Calculated properties

AsP (Cmc2₁, No. 36) | r2SCAN+rVV10 | exfoliation energy: 26.4 meV/Å²
Cs₂HfSe₃ (Cmcm, No. 63) | the Bethe-Salpeter equation (on r2SCAN's bands) | binding energy of the lowest singlet exciton by the Bethe-Salpeter equation: 0.564 eV | height of the first bright exciton above the lowest singlet: 0.000 meV | total oscillator strength of the first bright exciton: 1.01 per nm³ | best-polarised oscillator strength of the first bright exciton: 3.0 per nm³ | height of the lowest singlet exciton above the lowest triplet: 75.8 meV
β1-NiZn (P4/mmm, No. 123) | PBEsol | bulk modulus: 172 GPa
Ca₂Mo₃N₇ (P4̄2₁m, No. 113) | r2SCAN (remark: the magnetic order is undecided) | largest atomic moment: 0.22 μB | magnetisation: 0.05 T | size of the spin polarisation at Fermi level: 78 %
lanthanum titanium trioxide (R3̄c, No. 167) | PBE | largest atomic moment: 0.10 μB | magnetisation: 0.03 T | size of the spin polarisation at Fermi level: 9 % | lead of parallel spins over the best other order: 1 meV per magnetic atom; vs expt.: LaTiO3 (orthorhombically distorted perovskite, Pnma): ordered moment = 0.46 μB (for Ti, neutron scattering); LaTiO3 (phase not stated): saturation moment per atom = 0.0014 μB (polycrystal, 4.2 K, weak ferromagnet, approximate value)
HfNi₄P₂ (P4₂/mnm, No. 136) | PBEsol | density: 9.57 g/cm³ | states at Fermi level: 0.81 per eV per atom
rubidium metatitanate (I4mm, No. 107) | r2SCAN | formation energy: -2.44 eV per atom
Cs₃Zr₂Cl₉ (P6₃/mmc, No. 194) | r2SCAN+rVV10 | formation energy: -2.31 eV per atom
tetragonal BaO2 (I4/mmm), at 7.5 GPa | PET-OMat-S+D3(BJ) (machine-learned potential) | mean lattice thermal conductivity at 300 K: 8.333 W/(m K) | lattice thermal conductivity across the c axis at 300 K: 8.889 W/(m K) | lattice thermal conductivity along the c axis at 300 K: 7.221 W/(m K) | mean lattice thermal conductivity at 300 K with a single isotope of each element: 8.373 W/(m K)
rubidium calcium bromide (Pnma, No. 62) | HSE06 | theoretical least direct gap: 5.96 eV
manganese selenide (P4/nmm, No. 129) | HSE06 | theoretical least direct gap: 3.41 eV | density: 4.07 g/cm³; vs expt.: MnSe (F-43m): band gap = 3.4 eV (film); MnSe (cubic, Fm-3m): density = 5.35 g/cm³
mercury selenide (Cmcm, No. 63) | r2SCAN+D4 | theoretical least direct gap: 1.90 eV; vs expt.: HgSe (F-43m): band gap = 0.0 eV (zero-gap material)
defect chalcopyrite cadmium thiogallate | r2SCAN | hole mass (harmonic mean over directions): 0.521 m_e; vs expt.: hole mass = 0.59 m_e (single crystal, 10 K, analysis of measured exciton spectra)
Ba₃Ag₂AuSb₃ (Cmcm, No. 63) | PBE | density: 6.84 g/cm³ | energy above competing phases: 3 meV/atom | cohesive energy: 3.27 eV/atom | states at Fermi level: 0.015 per eV per atom
Pb₃Te₂Se (P3̄m1, No. 164) | r2SCAN | electronic permittivity: 21.54
HoScCl₆ (F222, No. 22) | r2SCAN+rVV10 (remark: 4f moments left out) | magnetic moment: 0.00 μB per atom
K₂SrWO₅ (Fmm2, No. 42) | r2SCAN | volume: 17.7 Å³ per atom
copper(II) selenide (P4/nmm, No. 129), two-dimensional (2D) nanosheet, 4-layer-thick film | PBE+D3(BJ) | cleavage energy: 0.77 J/m²
ThCo₂B₂N (I4/mmm, No. 139) | r2SCAN | volume: 10.9 Å³ per atom
wurtzite cadmium selenide (P6₃mc, No. 186), external pressure of 2 GPa | revPBE | electron effective mass: 0.07 electron masses; vs expt.: CdSe (P63mc) at ambient pressure: electron mass = 0.13 m_e (at Γ)
CuInSnSe₄ (I4̄, No. 82) | HSE06 | theoretical band gap: 1.28 eV; vs expt.: CuInSnSe4 (tetragonal): band gap = 0.71 eV
Pd5Sn3 (Cmcm) | PBE | density: 10.17 g/cm³ | energy above competing phases: 9 meV/atom | cohesive energy: 4.03 eV/atom | states at Fermi level: 0.54 per eV per atom
ordered Cs₀.₅Rb₁.₅S (P2₁/m, No. 11) | r2SCAN+rVV10 | density: 3.56 g/cm³ | energy above competing phases: 1 meV/atom | cohesive energy: 2.82 eV/atom
MgZn(CN2)2 (R-3m) | HSE06 | theoretical band gap: 4.25 eV